First-principles data

LiClO3 [No. 1] by r²SCAN -> D_calc 2.35 g/cm^3, energy relative to competing phases 141 meV per atom, cohesive energy per atom 2.98 eV per atom [measured: LiClO3 (phase not stated): density = 2.631 g/cm³ (293 K)]
MnLiO2 [No. 141] by r²SCAN+U -> D_calc 4.38 g/cm^3, DOS(E_F) 0.14 per eV per atom [measured: MnLiO2 (orthorhombic, Pmmn): density = 4.2 g/cm³]
ZnCSe3 [No. 167] by GGA-PBEsol -> lowest zone-centre optic mode frequency (negative when imaginary) -53.11 cm⁻¹
Sn2KF5 [No. 143] by HSE -> calculated smallest direct gap 3.89 eV, calculated electronic band gap E_g with SOC included 3.87 eV
zinc-blende GaP [F-43m], +1.5% biaxial strain in the (001) plane by PBE+rVV10L (remark: doubtful: the k-points may have missed a band edge, or a crossing of bands) -> m_e* 0.32 m0 [measured: GaP (F-43m): electron mass = 0.25 m_e (n-type, cyclotron mass, B along [100], pulsed-field cyclotron resonance)]
KSbS2 [No. 15] by HSE -> mean atomic volume 30.4 Å³ per atom
Bi3Ba4KO [No. 140] by r²SCAN+rVV10 -> proportion of κ_lat due to interband phonon tunnelling at 300 K (r2SCAN with vdW interactions) 9 %, mode-averaged phonon linewidth normalized by frequency at 300 K in r2SCAN with van der Waals corrections 1.8 %, r2SCAN BTE mean free path Λ_50 at 50% thermal conductivity accumulation at 300 K 27.1 nm, κ_L (avg., isotopically pure, 300 K, r2SCAN-BTE) 1.01 W/mK, four-phonon scattering fraction for heat-carrying modes at 300 K from the Boltzmann transport equation with r2SCAN 15 %, lattice contribution to the thermal conductivity at 300 K, maximized over direction (Boltzmann equation, r2SCAN functional) 1.04 W/mK
SmBaAgTe3 [No. 63], ISPIN = 1 by GGA-PBE -> mean atomic volume 33.6 Å³ per atom
B3N2As [No. 119] by GGA-PBE -> formation energy -0.17 eV per atom
SnSe, doped with 10^19.58 cm⁻³ Na, grown at 450 °C with anion share 1 by VASP (PBEsol with hybrid band edges) (remark: in holes, at the solubility limit) -> log10 doping limit (cm⁻³) 19.93
Cr5RbTe6Se2 [No. 12] by HSE -> E_g (HSE06) 0.24 eV
beta-cristobalite SiO2 [I-42d] by GGA-PBEsol -> lowest zone-centre optic mode frequency (negative when imaginary) 125.2 cm⁻¹
TiRb2TeO6 [No. 146] by r²SCANh -> calculated smallest direct gap 3.70 eV, D_calc 4.65 g/cm^3, energy relative to competing phases 11 meV per atom
Al2Ga2Nd [No. 139] by r²SCAN -> mean atomic volume 19.6 Å³ per atom
AlGa3Ba [No. 119] by r²SCAN -> mean atomic volume 22.4 Å³ per atom
rhombohedral graphite (C) [R-3m], sheet, 1 layer by LDA (remark: doubtful: the reference from which the result counts may be unsound) -> cleavage energy E_cl 0.14 J/m²
Rb2Te2Br [I4/mmm] by GGA-PBEsol -> D_calc 4.51 g/cm^3, DOS(E_F) 0.17 per eV per atom
ZnNi7Ca2B2 [No. 166] by r²SCAN -> D_calc 6.35 g/cm^3, energy relative to competing phases 90 meV per atom, cohesive energy per atom 4.44 eV per atom, DOS(E_F) 0.19 per eV per atom
MgBa2Cl6 [No. 225], temperature: 600, doping: 21 by scattering in proportion to the density of states in r²SCAN with spin-orbit coupling -> Seebeck coefficient at 600 K and an electron concentration of 10²¹ cm⁻³ with a scattering rate proportional to the density of states -25 μV/K, S (p-type, 10²¹ cm⁻³, 600 K, 1/τ ∝ DOS) 186 μV/K
BeNi3Mg2 [No. 166] by a learned potential, Reuss's bound at 300 K, on a structure that the potential relaxed and DFT didn't -> MLFF Reuss bound on the bulk modulus at T = 300 K 108.5 GPa
KClO3 [No. 62] by r²SCAN -> formation energy -0.81 eV per atom [measured: KClO3 (monoclinic, P21/m): formation enthalpy = -93.5 kcal/mol (298 K)]
antifluorite Na2Se, -3% uniaxial deformation along [001] by PET-OMAD-S (machine-learned potential) -> mean atomic volume 25.6 Å³ per atom [measured: unstrained Na2Se (Fm-3m): volume = 26.31 Å³/atom (diffraction)]
In3Sc3YN7 [No. 107] by PET-OMat-S (machine-learned potential) -> shear modulus (VRH average) 108.9 GPa, VRH-averaged elastic modulus E 268.6 GPa, single-crystal elastic constant C11 325.5 GPa, single-crystal elastic constant C12 61.71 GPa, single-crystal elastic constant C13 112.7 GPa, single-crystal elastic constant C33 283.5 GPa
Sn3BaS4 [No. 160] by r²SCAN+rVV10 -> electron density-of-states effective mass 0.31 m0, effective electron mass m_n* in the direction of lowest mass 0.31 m0, m*_e along the heaviest axis 0.38 m0, vertical energy gap from the conduction band edge to the next band up 0.78 eV, density of states effective mass of holes m_dh 0.68 m0, hole effective mass in the lightest direction 0.40 m0